DFT results

Crystal	Space group	System	Method	Remark	Result	measured
ordered MgAs0.5P3.5	P1, no. 1	-	r2SCAN+rVV10	-	directional harmonic mean hole mass ⟨1/mh*⟩⁻¹ 0.374 m_e; median of the energy distribution of optical transitions 4.699 eV	-
Mg2CoN2	C2/m, no. 12	-	r²SCAN	-	theoretical smallest valence-to-conduction band separation at the same k-point 1.26 eV	-
LaZn3Al	Cmme, no. 67	-	r²SCAN	-	lanthanum 5d occupation number per atom 2.7; band center ε_5d − EF of occupied La states -1.85 eV; lanthanum 4f occupation number per atom 0.1; band center ε_4f − EF of occupied La states -1.44 eV; zinc 3d occupation number per atom 9.9; band center ε_3d − EF of occupied Zn states -7.28 eV	-
yellow-phase CsPbI3	-	-	PBE0	-	theoretical energy band gap 3.90 eV	-
Sr3Au8Al3	C2/m, no. 12	-	r²SCAN	-	interband contribution to ε2 at 0.5 eV 93; interband contribution to ε2 at 0.75 eV 63; interband contribution to ε2 at 1 eV 41; interband contribution to ε2 at 1.25 eV 27; interband contribution to ε2 at 1.5 eV 23; interband contribution to ε2 at 2 eV 13	-
Ag7Au3Al	P3m1, no. 156	-	r²SCAN	-	nearest-neighbour bond length d(Au–Al) 2.69 angstrom; nearest-neighbour bond length d(Ag–Au) 2.83 angstrom; NN Ag–Ag separation 2.84 angstrom	-
Ru3Sn7	Im-3m, no. 229	Ru 3d5/2 core level	HSE	-	BE relative to EF 277.28 eV	-
ordered In0.5Ga0.5N	I-42d, no. 122	+1% (001) biaxial strain	r²SCAN	-	theoretical energy band gap 0.68 eV	In0.5Ga0.5N (alloy, wurtzite, P63mc): band gap 1.75 eV (film, 295 K, optical absorption)
Sr3STe2	P-3m1, no. 164	-	HSE	-	theoretical smallest direct gap 3.169 eV	-
O substituting for As at the Pd(001)/GaAs(001) interface	-	0.78×10¹⁴/cm²	r²SCAN	an idealized interface; this method failed its lab check on Si and Ge	impurity segregation energy (interface minus bulk GaAs) -1.65 eV; ΔΦBn (doped − undoped) -0.11 eV	-
Hf2Ru3Sb2	R3m, no. 160	holes	HSE06 with spin–orbit coupling	-	largest ratio of power factor to scattering time at room temperature 7.3 ×10¹⁰ W/(m K² s); largest ratio of power factor to scattering time at 600 K 23 ×10¹⁰ W/(m K² s); largest ratio of power factor to scattering time at 900 K 42 ×10¹⁰ W/(m K² s)	-
ordered Zr0.75Ti0.25O2	I-42m, no. 121	-	r²SCAN	-	Vzz at the Ti nucleus 4.60 ×10²¹ V/m²; electric field gradient asymmetry η at the titanium nucleus 0.00; Ti quadrupolar coupling magnitude 27.5 MHz; frequency of the uppermost Ti NQR line 5.88 MHz	-
delafossite AgAlO2	R-3m	electrons	HSE06 with spin–orbit coupling	-	Seebeck coefficient S at T = 900 K and doping concentration 1e+18 cm⁻³ -590 μV/K; Seebeck coefficient S at T = 900 K and doping concentration 1e+19 cm⁻³ -392 μV/K; Seebeck coefficient S at T = 900 K and doping concentration 1e+20 cm⁻³ -205 μV/K; Seebeck coefficient S at T = 900 K and doping concentration 1e+21 cm⁻³ -72 μV/K	-
MnAl	Pm-3m, no. 221	-	DFT-LDA	-	electronic density of states near the Fermi level (within about 0.2 eV) 1.087 states/eV per atom; avg. Fermi velocity vF 2.705 10⁵ m/s; DOS spin polarization near EF -82.52 %; maximum site-projected spin moment 1.704 μB	MnAl (τ, P4/mmm): ordered moment 1.94 μB (for Mn)
Pt9Ag3B5	P-62m, no. 189	-	r²SCAN	-	Fermi-level DOS including spin-orbit effects 0.23 per eV per atom	-
AuFeI4	I-4, no. 82	-	GGA-PBEsol	not the ground state	lowest optical phonon frequency at Γ (imaginary shown as negative) 26.89 1/cm	-